Computed values

formula & space group & system & expt. & functional & result \\
\hline
CaSiN2 & Pna21 & - & - & r2SCAN shifted to the HSE06 gap & refractive index at 589 nm (along a) 2.11; refractive index at 589 nm (along b) 2.10; refractive index at 589 nm (along c) 2.09 \\
Na2HfCl6 & R-3 & - & Na2HfCl6 (phase not stated): formation enthalpy -1857 kJ/mol (298 K) & r2SCAN+rVV10 & energy above hull 8 meV/atom; cohesive energy 4.06 eV/atom; density 3.19 g/cm³; formation energy with spin-orbit coupling -2.187 eV/atom \\
PtAu2 & C2/m & +1.2% uniaxial strain along [100] & - & EAM (force field) & volume 17.3 Å³/atom \\
La2Pd4SnSi3 & P-4m2 & - & - & r²SCAN & field gradient Vzz (La) 5.58 ×10²¹ V/m²; field gradient's asymmetry (La) 0.20; quadrupole coupling size (La) 27.8 MHz; highest NQR line (La) 5.93 MHz; field gradient Vzz (Sn) -18.1 ×10²¹ V/m²; field gradient's asymmetry (Sn) 0.00 \\
Chevrel-phase PrMo6Se8 & - & - & - & r²SCAN & bulk modulus 76 GPa \\
LaYMn2Co2P4 & C222 & - & - & PBEsol & elastic Debye temperature 512.9 K \\
Ba2AuZn3Al4 & P-4m2 & - & - & r²SCAN & states at Fermi level with spin-orbit coupling 0.47 per eV per atom \\
Hf2SiGeO8 & I-4m2 & - & - & LDA & volume 10.9 Å³/atom \\
Sr4MnTaO8 & Cmmm & - & - & r2SCAN+U & magnetic moment 0.00 μB/atom \\
SmBi2O4I & P4/mmm & - & volume 18.60 Å³/atom (diffraction) & r²SCAN & volume 19.0 Å³/atom \\
Nb3MoMn2 & P4/mmm & - & - & r²SCAN & width of hyperbolic range 0.00 eV; mean interband ε2 from 800 to 2500 nm 62 \\
Pt3CuAl & Cmcm & - & - & r²SCAN & width of hyperbolic range 0.00 eV; mean interband ε2 from 800 to 2500 nm 35 \\